Calculated properties

- K2SbO(PO4) [P4/nmm]: hybrid DFT (HSE06) theoretical least direct gap 5.01 eV
- Nowotny–Juza LiCdN: PET-OMat-S (machine-learned potential) bulk modulus 106 GPa
- CuCl [P42/ncm], sheet, 4 layers: hybrid DFT (HSE06) surface electron affinity 3.05 eV
- orthorhombic K1 Pt1 Ta1 Te3 [Cmcm, no. 63]: DFT (r2SCAN) density 7.90 g/cm³, cohesive energy 4.08 eV/atom, states at Fermi level 0.20 per eV per atom
- VOBr [Pmmn]: DFT (r2SCAN) volume 18.6 Å³ per atom [experiment: volume = 17.92 Å³/atom (diffraction)]
- tetragonal Cu1 K1 Te1 [P4/nmm, no. 129]: DFT (PBEsol) lowest optical phonon at the zone centre (negative if imaginary) -35.62 cm⁻¹
- SrCd2I6 [P-3m1]: r2SCAN+rVV10 density 5.15 g/cm³, energy above competing phases 30 meV/atom, cohesive energy 2.57 eV/atom
- K4MgBeSi4O12 [I-4]: DFT (r2SCAN) density 2.07 g/cm³, energy above competing phases 52 meV/atom, cohesive energy 5.55 eV/atom
- orthorhombic Au1 Cs2 In1 [Cmcm, no. 63]: DFT (r2SCAN) (remark: the magnetic order is undecided) net moment 0.10 μB per atom
- tetragonal Cu1 Nb8 Ti2 [I4/mmm, no. 139]: DFT (r2SCAN) density 7.90 g/cm³, energy above competing phases 22 meV/atom, cohesive energy 5.87 eV/atom, states at Fermi level 1.26 per eV per atom
- GeSi3 [Fmm2]: PET-OMAD-S (machine-learned potential) volume 21.8 Å³ per atom
- rhombohedral Br6 N3 P3 [R3m, no. 160]: r2SCAN+D4 lattice energy 83.1 kJ/mol, lattice energy without the dispersion term 27.1 kJ/mol